Computed values

formula	space group	case	method	remark	result	lab value
Rb3LiU2Se6	C2/m	-	r2SCAN+rVV10	-	abs(m_spin) on U (SOC) 1.90 μB; net spin magnetisation including spin-orbit coupling 3.77 μB per formula unit	-
La3CuSnSe7	P63	F on Se's site, site 6c at 0.1 0.25 0.47	r2SCAN+rVV10 with HSE06 band edges	-	emission linewidth at 300 K for hole capture by the -1 charge state 0.48 eV	-
CdIn2Te4	I4/m	-	DFT (r2SCAN)	-	average volume per atom 37 Å³/atom	CdIn2Te4 (I-4): volume 34.10 Å³/atom (diffraction)
tetragonal ordered Ga₀.₅Al₀.₅Sb	I4̄2d	-	r2SCAN+rVV10 and r2SCAN	-	highest longitudinal piezoelectric constant e 0.17 C m⁻²; piezoelectric coefficient d33 maximized over crystal orientation 2.0 pC/N; largest shear component of the piezoelectric strain tensor 3.7 pC/N; hydrostatic d coefficient magnitude 0.0 pC/N; maximum longitudinal piezoelectric voltage coefficient g33* 16.8 mV m/N; highest electromechanical coupling constant K² (thickness mode) 0.2 %	-
polar orthorhombic HfO₂	Pca2₁	Sc–Mg defect pair (ScHf–MgHf)	DFT (r2SCAN)	the host may rearrange around Mg_Hf(0)	association energy for (Mg_Hf–Sc_Hf)⁻¹ from Mg_Hf⁰ + Sc_Hf⁻¹ (energy released on pairing) 0.77 eV	-
monoclinic KAl₃Si₃O₁₀(OH)₂	Cc	-	DFT (r2SCAN)	-	CBM effective mass 0.50 mₑ	-
hexagonal BaIn₃	P6₃/mmc	-	DFT (r2SCAN)	-	E_form -0.5 eV/atom	-
AgGaTe₂(101) covered by hexagonal La(0001)	-	-	r2SCAN+rVV10 with HSE06 band edges	this method failed a lab check: a barrier's change between two metals on one substrate	Schottky barrier height for electrons 0.15 eV; Schottky barrier height for holes 0.91 eV	-
orthorhombic HoPS	Pnma	300 K	DFT (r2SCAN)	-	κ_lat (a axis) 7.2 W m⁻¹ K⁻¹; b-axis lattice thermal conductivity 8.7 W m⁻¹ K⁻¹; lattice thermal conductivity along the c axis 3.3 W m⁻¹ K⁻¹	-
Y3Mg2Sb3O14	R-3m	electrons	r2SCAN + spin-orbit coupling	-	peak thermoelectric power factor per relaxation time at 300 K 2.6 ×10¹⁰ W/(m K² s); peak thermoelectric power factor per relaxation time at 600 K 7.2 ×10¹⁰ W/(m K² s); peak thermoelectric power factor per relaxation time at 900 K 13 ×10¹⁰ W/(m K² s)	-
LaFeO3	R-3c	spins 90° spiral	DFT-PBEsol	doubtful	relative energy ΔE (FM start = 0) 122.0 meV per Fe atom	-
trigonal ordered Ba₀.₅Ca₀.₅TcO₄	P3̄m1	-	r2SCAN shifted to the HSE06 gap	-	calculated offset of the absorption onset above the band gap 0.07 eV; direct optical absorption onset E_onset at 10 μm⁻¹ 1.78 eV; photovoltaic efficiency limit of a 0.5 μm film from direct optical transitions 19.3 %	-
V2FeAl	I4/mmm	-	DFT (r2SCAN)	-	D(EF) 0.61 per eV per atom	-
tetragonal BaZnGa₃	I4̄m2	-	DFT (r2SCAN)	-	shear modulus G 35.0 GPa; Young's modulus 86.4 GPa; Poisson's ratio σ 0.23; crystallographic density Dx 6.21 g/cm^3; modulus of hydrostatic compression 53.8 GPa; universal anisotropy index (5G_V/GR + KV/KR − 6) 0.31	-
orthorhombic Sr₆Ag₂Zn	Fmmm	-	DFT (r2SCAN)	-	shear modulus G 12.0 GPa; Young's modulus 30.2 GPa; Poisson's ratio σ 0.25; crystallographic density Dx 3.95 g/cm^3; modulus of hydrostatic compression 20.2 GPa; universal anisotropy index (5G_V/GR + KV/KR − 6) 0.15	-
DyBi	Fm-3m	(100) surface	DFT (r2SCAN)	-	work function φ 4.0 eV	-
tetragonal LuFe₄Al₈	I4/mmm	-	DFT (r2SCAN)	metallic, and in good metals electrons carry most of the heat	PBEsol Wiedemann-Franz electronic thermal conductivity κel at 300 K 33 W m⁻¹ K⁻¹; B/G 1.35; longitudinal sound velocity 6.67 km/s; transverse speed of sound 4.08 km/s; average speed of sound 4.50 km/s; Debye temperature TD 551 K; theoretical minimum κL 1.4 W m⁻¹ K⁻¹	-
tetragonal Sc₅Sb₄S	I4/mmm	-	DFT-PBEsol	without LO-TO splitting	highest-frequency Γ mode without LO–TO splitting 327 cm^-1	-
Sr2GeO4	P21/c	at 600 K	DFT (r2SCAN)	-	κ_lat (a axis) 1.2 W m⁻¹ K⁻¹; b-axis lattice thermal conductivity 1.6 W m⁻¹ K⁻¹; lattice thermal conductivity along the c axis 1.2 W m⁻¹ K⁻¹	-
monoclinic GeN	P2₁/m	-	DFT (r2SCAN)	-	E_form -0.1 eV/atom	-
FrPa2F11	Ibam	-	DFT (r2SCAN)	-	E_above_hull 5 meV per atom; crystallographic density Dx 4.36 g/cm^3; E_form (SOC) -3.935 eV/atom	-
tetragonal TiS₂	I4₁/amd	In atom occupying a Ti lattice site (InTi), 1/8 substitution	DFT-PBEsol	-	cell parameter a 6.870 angstrom; lattice constant c 9.794 angstrom; average distance from the impurity site to the 6 nearest atoms 2.595 angstrom; volumetric strain based on volume per atom 3.664 %	-
tetragonal Y₁₁Sn₁₀	I4/mmm	-	DFT (r2SCAN)	-	mean net atomic charge of Y from Bader analysis 1.55 e; mean net atomic charge of Sn from Bader analysis -1.70 e	-
delafossite LaCuO₂	R3̄m	Cu interstitial (Cuᵢ)	hybrid DFT (HSE06)	further charges may be stable	(+1/0) CTL above the VBM 2.72 eV; (+1/0) CTL below the CBM 1.14 eV; (0/−1) CTL above the VBM 2.87 eV; (0/−1) CTL below the CBM 1.00 eV	-